Computed values

- V₃Mo₃Sn₂ (R3̄, #148), 2 + 2 superlattice: DFT-PBEsol volume 15.4 Å³ per atom
- Mg₃B₁₈C₂ (R3̄m, #166): DFT (r2SCAN) volume 8.1 Å³ per atom
- K₂Y₂ZrS₆ (C2/m, #12): r2SCAN+rVV10 volume 26.6 Å³ per atom
- WNi3Cu2 (P21/m): DFT (r2SCAN) volume 11.5 Å³ per atom
- Y2Mn3RuSi4 (P-4m2): DFT-PBEsol volume 15.5 Å³ per atom
- Al₂Si₂O₇ (C2/m, #12): vdW-DF-cx volume 9.9 Å³ per atom
- Zr₃GeN (Cmcm, #63): DFT (r2SCAN) volume 16.9 Å³ per atom
- HgGa2S2 (P3m1): r2SCAN+rVV10 volume 23.2 Å³ per atom
- chromic anhydride (CrO₃) (Ama2, #40): r2SCAN+rVV10 volume 13.7 Å³ per atom [experiment: volume 14.71 Å³/atom (diffraction)]
- Sr₄AgAu₃P₂Sb₂ (Imm2, #44): PET-OMAD-S (machine-learned potential) volume 25.0 Å³ per atom
- η-TiNi3 (P63/mmc): r2SCAN+D4 volume 11.3 Å³ per atom [experiment: volume 11.67 Å³/atom (diffraction)]
- Mg₃Al₅ (P6₃/mmc, #194): DFT (r2SCAN) volume 19.6 Å³ per atom
- LuTa3O9 (P21/m): DFT (r2SCAN) volume 12.1 Å³ per atom